Computed values

Y3Tl [Pm-3m, No. 221] / OFR2 / volume per atom 27.8 Å3/atom
HfZr2C3 [P-3m1, No. 164] / r²SCAN / modulus of rigidity (G) 179 GPa / Young modulus 428 GPa / Poisson coefficient 0.20 / calculated density 8.53 g cm⁻³ / bulk modulus of elasticity 235 GPa / universal anisotropy index A^U 0.01
NbTe2(20-1) [C2/m] on top of Pt2Si(101) [I4/mmm] / r²SCAN+rVV10 / work of separation 0.96 J m⁻² / shortest interatomic distance across the interface 2.69 Å / V_CPD -0.04 eV
AgMgAsO4 [I-4, No. 82], interstitial hydrogen / r²SCAN with HSE06 band edges / N_unpaired (q = +1) 0.00 / N_unpaired (q = 0) 1 / N_unpaired (q = -1) 0.00
P4132 Mo3Al2C(110) on Fm-3m HfO2(110) / r²SCAN+rVV10 (remark: this method failed a lab check: work of separation) / work of separation 2.17 J m⁻²
21R-SiC [R3m] / r²SCAN shifted to the HSE06 gap / zero-frequency electronic refractive index 2.50 / optical permittivity ε_opt 6.24 / refractive index at 589 nm 2.57 / Δn (long-wavelength limit) 0.030 / birefringence at a wavelength of 589 nm 0.037 / Abbe number (νd) 31; vs experiment: SiC (21-layer polytype, R3m): size of the birefringence 0.0382 (doped, at 584 nm, interference fringes in a prism); SiC (3C, F-43m): electronic permittivity 6.52 (300 K); SiC (phase not stated): refractive index 2.65 (powder)
neptunyl fluoride (NpO2F2) [R-3m, No. 166] / HSE06 / optical permittivity ε_opt 2.62 / real part of the refractive index 1.62 / birefringence 0.101 / electronic zero-frequency reflectivity R(0) 0.056 / clamped-ion polarisability 6.34 Å³ per formula unit
La2Co2Al [Immm] / HISS / N(E) within ~0.2 eV of EF 0.567 states/eV per atom